When In2CrTeO8 (Cmmm) is calculated with r2SCAN meta-GGA, the magnetic moment per atom is 0.0 μB/atom.
When TiCoRuZn (P4mm) is calculated with r2SCAN meta-GGA, the magnetic moment per atom is 0.0 μB/atom.
We ran r2SCAN+rVV10 on Ho3AsS2 (Immm) (remark: 4f moments left out) and found that its magnetic moment per atom is 0.0 μB/atom.
When YFe4Si6 (I-42m) is calculated with r2SCAN meta-GGA, the magnetic moment per atom is 0.0 μB/atom.
We ran r2SCAN meta-GGA on K3Tl4Te4 (Immm) and found that its magnetic moment per atom is 0.0 μB/atom.
We ran r2SCAN meta-GGA on CaCoHf2N4 (Cmcm) and found that its magnetic moment per atom is 0.0 μB/atom.
We ran r2SCAN+rVV10 on Cd2Mn2SeTe3 (P3m1) (using the Cd2Zn2SeTe3 cell parameters) and found that its magnetic moment per atom is 1.2 μB/atom.
When Zr2TiZnN (P4/mmm) is calculated with r2SCAN meta-GGA, the magnetic moment per atom is 0.2 μB/atom.
We ran DFT (PBEsol) on Ti2MnZnAl4 (P4/mmm) and found that its magnetic moment per atom is 0.0 μB/atom.
When BaIn2UBr8 (P2/m) is calculated with r2SCAN+U, the magnetic moment per atom is 0.2 μB/atom.
We ran r2SCAN meta-GGA on Cs2RbHgF6 (Fm-3m) and found that its magnetic moment per atom is 0.1 μB/atom.
When Rb2CoCrS4 (Fddd) is calculated with r2SCAN+rVV10, the magnetic moment per atom is 0.1 μB/atom.
When Y3Co8Sn4 (P6_3mc) is calculated with r2SCAN meta-GGA (remark: the magnetic order is undecided), the magnetic moment per atom is 0.0 μB/atom. Measurements on it find a saturation moment per atom of 0.1693 μB (polycrystal, 2 K, isothermal magnetisation).
We ran r2SCAN meta-GGA on Mn2CrS3 (C2/c) and found that its magnetic moment per atom is 0.0 μB/atom.
When L12 Ti3Al (Pm-3m) is calculated with r2SCAN meta-GGA, the magnetic moment per atom is 0.0 μB/atom.
We ran r2SCAN meta-GGA on V3Fe3Sn4 (P1) and found that its magnetic moment per atom is 0.2 μB/atom.
When Nb4FeGe (P4/mcc) is calculated with r2SCAN meta-GGA, the magnetic moment per atom is 0.0 μB/atom.
When FePd2Ni5 (I4/mmm) is calculated with AM05, the magnetic moment per atom is 0.8 μB/atom.
We ran r2SCAN meta-GGA on Co6SiGe2 (P-62m) and found that its magnetic moment per atom is 0.8 μB/atom.
We ran DFT-LDA on Fe3Ni3Ga2 (Fmmm) and found that its magnetic moment per atom is 1.0 μB/atom.
When CdZn3Se4 (C2) is calculated with r2SCAN+rVV10, the magnetic moment per atom is 0.0 μB/atom.
We ran r2SCAN meta-GGA on Pb2MnNpS5 (Cmc2_1) and found that its magnetic moment per atom is 0.0 μB/atom.
We ran r2SCAN meta-GGA on AgPtAsO6 (P-31c) and found that its magnetic moment per atom is 0.0 μB/atom.
We ran PBEsol+U on Fe2BiSbO8 (Immm) (remark: not the ground state) and found that its magnetic moment per atom is 0.8 μB/atom.
When CuFeBr2I2 (P1) is calculated with mTASK, the magnetic moment per atom is 0.0 μB/atom.
We ran r2SCAN meta-GGA on FeNi3Pd (P-1) and found that its magnetic moment per atom is 1.1 μB/atom.
We ran MS-PBEl on MoPt2S6 (C2/m) and found that its magnetic moment per atom is 0.2 μB/atom.
We ran HSE06 hybrid DFT on SnReS4 (C2/m) (P = 6 GPa) and found that its magnetic moment per atom is 0.2 μB/atom.
When WFe2Ni (I4/mmm) is calculated with r2SCAN meta-GGA, the magnetic moment per atom is 0.9 μB/atom.
We ran r2SCAN+rVV10 on MgSc2Te4 (C2/m) and found that its magnetic moment per atom is 0.0 μB/atom.
When Mg4Al2Te7 (C2) is calculated with r2SCAN meta-GGA, the magnetic moment per atom is 0.0 μB/atom.
When PbCr2O6 (P-31m) is calculated with HSE12s, the magnetic moment per atom is 0.3 μB/atom.